DFT results

When SmScO3 (Pnma) is calculated with r2SCAN, the ω_max(Γ) without LO-TO splitting is 668 cm^-1, the Raman scattering efficiency of the strongest peak in the 120–400 cm⁻¹ range is 37.6 10⁻⁹ per cm and steradian, the Raman area ratio A_peak/A_total (strongest peak within 120–400 cm⁻¹ over full spectrum) is 9 % and the total Raman dS/dΩ (non-LO modes, 120–400 cm⁻¹) is 186.6 10⁻⁹ per cm and steradian. Measurements on it find a highest zone-centre phonon of 665 cm⁻¹ (295 K, polarized Raman).